Formula	Space group	Case	experiment	Functional	Remark	Result
C16H12BrN3S	P-1	-	-	r2SCAN+rVV10 shifted to the HSE06 gap	-	index of refraction at 589 nm for light polarized 20° from the c-axis 2.65; principal refractive index at 589 nm (3° from a) 1.55; refractive index at 589 nm in a direction 28° from the b axis 2.27
rhombohedral FeCr(PO₄)₂	R3, #146	-	-	r2SCAN+U	-	distance to the convex hull 44 meV/atom; theoretical density 3.53 g/cm³
monoclinic Ca₃Ag₃Ga	C2/m, #12	-	-	DFT (r2SCAN)	-	resistivity–mean free path product along the worst axis 37.5 ×10⁻¹⁶ Ω m²
monoclinic Tl₃AgPu₂Se₆	C2/m, #12	-	-	r2SCAN+rVV10 shifted to the HSE06 gap	-	calculated offset of the absorption onset above the band gap 0.12 eV; absorption threshold for vertical transitions at α = 10 μm⁻¹ 0.83 eV; α_dir(589 nm) 20 per μm; ideal solar cell efficiency η (thickness L = 0.5 μm, direct absorption) 16.2 %
monoclinic LaAs₃S₆	P2₁/m, #11	-	-	r2SCAN+rVV10	-	3p-projected electron count per S site in the occupied bands 4.5; occupied S 3p band centre relative to the VBM -2.68 eV
orthorhombic La₃MoO₇	P2₁2₁2₁, #19	-	-	r2SCAN+U	-	elastic constant C11 138 GPa; elastic constant C12 59.6 GPa; elastic constant C13 89.5 GPa; elastic constant C22 225 GPa; elastic constant C23 115 GPa; elastic constant C33 225 GPa
trigonal Mo₂W₂S₅Te₃	P3m1, #156	-	-	DFT (LDA)	doubtful: it includes the strain energy of another functional's geometry	formation enthalpy -0.66 eV atom⁻¹
hexagonal LaPd₂Cu₃	P6/mmm, #191	-	-	DFT (r2SCAN)	-	dNN(Cu–Cu) 2.59 Å; nearest-neighbour Pd–Cu distance 2.61 Å; nearest-neighbour La–Pd distance 2.99 Å
tetragonal Ta₂Co₃Al₃	P4mm, #99	-	-	GAM	-	average DOS within approximately ±0.2 eV of the Fermi level 0.700 states/eV per atom
tetragonal ZnIn₂Sn	P4/mmm, #123	-	-	DFT (r2SCAN)	-	real part of the dielectric function at 633 nm -44; optical dielectric constant (imaginary part, 633 nm) 16
rhombohedral CsNa₂CeCl₆	R3, #146	-	-	MACE-MPA-0 (machine-learned potential)	-	min. optical phonon freq. at Γ (imag. as negative) 28.91 1/cm
rhombohedral Zr₂Co₃Ru	R3̄m, #166	-	-	DFT (r2SCAN)	-	Js 0.51 T; spin polarization ratio at the Fermi level -14 %
monoclinic CsTeSe₃	P2₁/c, #14	interstitial hydrogen atom	-	r2SCAN+rVV10 with HSE06 band edges	further charges may be stable	ε(1+/1-) − Ev 0.31 eV; Ec − ε(1+/1-) 0.99 eV
K2AgAuS2	C2/m	-	-	hybrid DFT (HSE06)	-	calculated energy gap 3.06 eV
tetragonal Pb₂ZrTiO₆ (PZT 50/50)	P4mm, #99	zirconium-on-titanium antisite, in the growth that favours it most	-	r2SCAN with HSE06 band edges	further charges may be stable	defect formation energy of the +2 charge state for EF at the valence band edge 0.23 eV; defect formation energy of the 0 charge state for EF at the valence band edge 0.30 eV
BaAgSi6	P4/mmm	-	-	DFT (PBEsol)	-	bulk modulus K 77 GPa
alpha-zinc chloride	-	-	-	r2SCAN+rVV10	-	average vibrational frequency of the zinc atoms 150 1/cm; average vibrational frequency of the chlorine atoms 184 1/cm
LaCuHf2N4	Cmcm	at 300 K	-	DFT (r2SCAN)	-	lattice thermal conductivity along the a axis within a single 100 nm grain 6.1 W/(m K); b-axis κph within one 100 nm crystallite 3.1 W/(m K); lattice contribution to the thermal conductivity along c within one grain of size 100 nm 2.4 W/(m K)
Tl2InBr3	R-3c	-	-	r2SCAN+rVV10	-	electron mass m* in the basal (ab) plane 0.40 m₀; electron mass parallel to the c-axis 0.27 m₀
Sr2AgAuBi2	Cm	-	-	PET-MAD-S 1.6 (machine-learned potential)	-	G_Hill 23.91 GPa; Young's modulus (Voigt–Reuss–Hill average) 59.85 GPa; maximum zone-centre vibrational frequency of the computational cell 141.8 1/cm; mixing energy relative to SrAuBi and SrAgBi in the P63mc structure 3.116 meV/atom; ν (Hill average) 0.251; longitudinal sound velocity vl (polycrystalline) 2.950 km/s
BaPbAsCl	Pmm2	on the lattice of BaPbPCl	-	DFT (LDA)	-	average DOS within approximately ±0.2 eV of the Fermi level 0.312 states/eV per atom
orthorhombic LaNiZnGa₂	Imm2, #44	-	-	DFT (r2SCAN)	-	reflectivity at 450 nm 52 %; reflectivity at 550 nm 50 %; reflectivity at 633 nm 54 %; reflectivity at 650 nm 56 %
L21 YAu₂In	-	-	-	DFT (r2SCAN)	-	Fermi-level density of states g(EF) in the presence of SOC 0.39 per eV per atom
monoclinic BaMgPtO₃	C2/m, #12	-	-	DFT (r2SCAN)	-	average volume per atom 14.8 Å3/atom
rhombohedral NbCr₂C₂	R3̄m, #166	+1.5% uniaxial strain along [1-100], other dimensions held	-	SevenNet-l3i5 (machine-learned potential)	-	min. optical phonon freq. at Γ (imag. as negative) 133.0 1/cm
langasite-type Sr₃Al₃TaSi₂O₁₄	-	-	-	hybrid DFT (HSE06)	-	average volume per atom 12.8 Å3/atom
zinc-blende GaP	F-43m	N on P's site next to a vacancy of Ga	-	hybrid DFT (HSE06)	N_P–v_Ga can rearrange into a lower defect	ε(0/1-) − Ev 0.18 eV; Ec − ε(0/1-) 2.06 eV; ε(1-/2-) − Ev 0.78 eV; Ec − ε(1-/2-) 1.45 eV; ε(2-/3-) − Ev 1.03 eV; Ec − ε(2-/3-) 1.20 eV
orthorhombic AsPO₅	P2₁2₁2₁, #19	-	volume 11.14 Å³/atom (diffraction)	r2SCAN+rVV10	-	average volume per atom 11.1 Å3/atom
orthorhombic RbLaMgSe₃	Cmcm, #63	-	-	r2SCAN+rVV10	-	VB1–VB2 splitting 0.00 eV
orthorhombic Mo₃Mn₃B₄	Amm2, #38	-	-	DFT (r2SCAN)	-	logarithmic derivative of the magnetic moment with respect to volume 1.89; bulk modulus under hydrostatic loading 248 GPa
tetragonal Rb₂PdF₅	P4/mmm, #123	-	-	DFT (r2SCAN)	-	distance to the convex hull 2 meV/atom; atomization energy per atom 3.60 eV atom⁻¹; theoretical density 4.00 g/cm³
beta-silicon nitride	P6₃/m, #176	oxygen-phosphorus pair (Oᵢ–P_Si)	-	hybrid DFT (HSE06)	the host may rearrange around P_Si–O_i(-3); the host may rearrange around O_i(-2)	binding energy of the complex (energy released on pairing) for P_Si¹⁻ + Oᵢ²⁻ -> (P_Si-Oᵢ)³⁻ 0.16 eV